With r2SCAN meta-GGA, we obtain for CaAg<sub>3</sub>Al<sub>2</sub> (space group P6/mmm, no. 191) a cell volume per atom of 20 Å3/atom.
Calculations on InSc3Ag2 (space group P4/mmm) with DFT (PBEsol) yield a cell volume per atom of 20 Å3/atom.
With r2SCAN meta-GGA, we obtain for Na<sub>5</sub>InS<sub>4</sub> (space group P2<sub>1</sub>/m, no. 11) a cell volume per atom of 23 Å3/atom.
Calculations on Rb<sub>2</sub>AgRhCl<sub>6</sub> (space group P-3m1, no. 164) with r2SCAN+rVV10 yield a cell volume per atom of 27 Å3/atom.
Calculations on Zr<sub>3</sub>In<sub>2</sub>Ga (space group P4/mmm, no. 123) with AM05 yield a cell volume per atom of 20 Å3/atom.
With r2SCAN+U, we obtain for Mn<sub>3</sub>O<sub>4</sub>F<sub>2</sub> (space group P1, no. 1) a cell volume per atom of 10 Å3/atom.
With r2SCAN+D3(BJ), we obtain for C<sub>6</sub>H<sub>8</sub>P<sub>2</sub>O<sub>4</sub> (space group P2<sub>1</sub>/c, no. 14) a cell volume per atom of 12 Å3/atom.
In the lab, TcOF4 (P63/m) shows a volume of 15.43 Å³/atom (diffraction). With r2SCAN+rVV10, we obtain for hexagonal TcOF<sub>4</sub> a cell volume per atom of 15 Å3/atom.
With r2SCAN meta-GGA, we obtain for Mn2CoRhAs2 (space group Pm) a cell volume per atom of 14 Å3/atom.
With r2SCAN meta-GGA, we obtain for FeZnPb<sub>2</sub>O<sub>6</sub> (space group R3, no. 146) (+1.5% uniaxial strain along [0001]) a cell volume per atom of 13 Å3/atom.
Calculations on Sr2IrRuFe2Ge4 (space group C222) with HSE06 hybrid DFT (remark: doubtful) yield a cell volume per atom of 19 Å3/atom.
Calculations on Cs<sub>2</sub>KRuC<sub>6</sub>N<sub>6</sub> (space group Fm-3m, no. 225) with DFT (PBEsol) yield a cell volume per atom of 26 Å3/atom.
Calculations on FrEuSb (space group P4/nmm, no. 129) with r2SCAN+rVV10 yield a cell volume per atom of 46 Å3/atom.
With r2SCAN meta-GGA, we obtain for MoCrFe4 (space group F-43m) a cell volume per atom of 13 Å3/atom.
With MACE-MPA-0 (machine-learned potential), we obtain for Mg<sub>4</sub>CoNiO<sub>6</sub> (space group C2/m, no. 12) a cell volume per atom of 10 Å3/atom.
As measured, unstrained CdO (Fm-3m) has a volume of 12.95 Å³/atom (diffraction). With DFT (PBEsol), we obtain for monteponite (CdO) (-2.4% uniaxial strain along [001]) a cell volume per atom of 13 Å3/atom.
With r2SCAN meta-GGA, we obtain for NaCdF<sub>3</sub> (space group R3c, no. 161) a cell volume per atom of 14 Å3/atom.
With rigid-ion Morse (force field), we obtain for Zr<sub>3</sub>TiO<sub>8</sub> (space group P-43m, no. 215) a cell volume per atom of 11 Å3/atom.
With r2SCAN+rVV10, we obtain for Np<sub>2</sub>Cl<sub>8</sub>F (space group P-1, no. 2) a cell volume per atom of 28 Å3/atom.
Experiment gives unstrained WC (P-6m2) a volume of 10.38 Å³/atom (diffraction). With PET-MAD-S 1.6 (machine-learned potential), we obtain for hexagonal WC (space group P-6m2) (+1.2% uniaxial strain along [1-100]) a cell volume per atom of 11 Å3/atom.
With r2SCAN meta-GGA, we obtain for Mg<sub>2</sub>ZnCdSe<sub>4</sub> (space group Cm, no. 8) a cell volume per atom of 26 Å3/atom.
Calculations on MgPd<sub>6</sub>Te (space group P4/mmm, no. 123) with r2SCAN meta-GGA yield a cell volume per atom of 16 Å3/atom.
With DFT (PBEsol), we obtain for BaPd<sub>5</sub> (space group P6/mmm, no. 191) a cell volume per atom of 19 Å3/atom.
Calculations on Sc10Ge3Sb3 (space group P-62m) with r2SCAN meta-GGA yield a cell volume per atom of 21 Å3/atom.
Calculations on Ga<sub>2</sub>CuAgO<sub>4</sub> (space group P-6m2, no. 187) with MACE-MPA-0 (machine-learned potential) yield a cell volume per atom of 12 Å3/atom.
With r2SCAN meta-GGA, we obtain for a disordered solid solution of Cu<sub>2</sub>ZnSiSe<sub>0.417</sub>S<sub>3.583</sub> (space group Pmn2<sub>1</sub>, no. 31) a cell volume per atom of 18 Å3/atom.
Calculations on Co<sub>2</sub>CuSnGe (space group Pmma, no. 51) with r2SCAN meta-GGA yield a cell volume per atom of 14 Å3/atom.
Calculations on RbScTe2 (space group P63/mmc) with r2SCAN meta-GGA yield a cell volume per atom of 34 Å3/atom.
Calculations on LaAu<sub>2</sub>InGa (space group P4/nmm, no. 129) with r2SCAN meta-GGA yield a cell volume per atom of 23 Å3/atom.
With r2SCAN meta-GGA, we obtain for Co3GaC (space group Pm-3m) a cell volume per atom of 10 Å3/atom.
Calculations on LaSn<sub>2</sub>Bi (space group P4/mmm, no. 123) with r2SCAN+rVV10 yield a cell volume per atom of 29 Å3/atom.
Measurements on CeCoIn5 (P4/mmm) find a volume of 22.80 Å³/atom (diffraction). With HSE06+D3, we obtain for CeCoIn<sub>5</sub> (space group P4/mmm, no. 123) a cell volume per atom of 22 Å3/atom.